LDA run on Mn2Be3Ga (R-3m) finished: density = 6.16 g/cm^3, DOS(EF) = 0.42 per eV per atom
r2SCAN run on RbY2Cl7 (Cmmm) finished: average volume per atom = 30.3 Å³/atom
PBEsol run on zinc-blende gallium(III) arsenide (F-43m), uniaxially strained by +2.4% along [110], zero transverse strain finished: strain energy per atom = 4.863 meV/atom, uniaxial normal stress (compression negative) = 2.990 GPa
PBEsol run on InBSb2 (P-4m2) finished: B0 = 62 GPa
PBEsol run on GaCu (P3m1) finished: theoretical band gap = 0.00 eV
r2SCAN run on Y2MoO6 (C2/m) finished: magnetic moment per atom = 0.00 μ_B/atom
vdW-DF3-opt2 run on indium(II) telluride (P6_3/mmc) finished: density = 5.60 g/cm^3, energy relative to competing phases = 19 meV/atom; vs experiment: InTe (tetragonal, I4/mcm): density = 6.29 g/cm³
PET-OMat-S+D3(BJ) (machine-learned potential) run on 1T-hafnium(IV) selenide, ultrathin sheet, 2L finished: cleavage energy Ecl = 0.44 J m-2
r2SCAN run on Ga3Pt (Pm-3n) finished: electronic DOS in a window of about ±0.2 eV centered on the Fermi energy = 0.373 states/eV per atom
PBE run on FeMoO4Cl (P4/nmm) finished: average volume per atom = 18.7 Å³/atom; vs experiment: volume = 16.24 Å³/atom (diffraction)
r2SCAN+U run on Ba2EuNiTa2O9 (P3m1) finished: average volume per atom = 13.3 Å³/atom
r2SCAN run on TmPtZn4 (P6_3/mmc) finished: density = 10.52 g/cm^3, energy relative to competing phases = 4 meV/atom, DOS(EF) = 0.41 per eV per atom
r2SCAN run on Li3Y2Co9O18 (C2/m), species: O2, start: crystal finished: first-step weight loss due to O2 release = 1.0 %
PBEsol, Reuss's bound at 300 K run on LaRhSi3 (I4mm) finished: bulk modulus in the Reuss approximation at room temperature calculated with the PBEsol functional = 122 GPa
derived from G₀W₀@HSE06 run on magnesium selenide (P4_332) finished: one-shot GW bandgap correction ΔEg on top of HSE06 = 1.55 eV
r2SCAN run on BaReIr5P2 (P4/mmm) finished: heat of formation = -0.64 eV/atom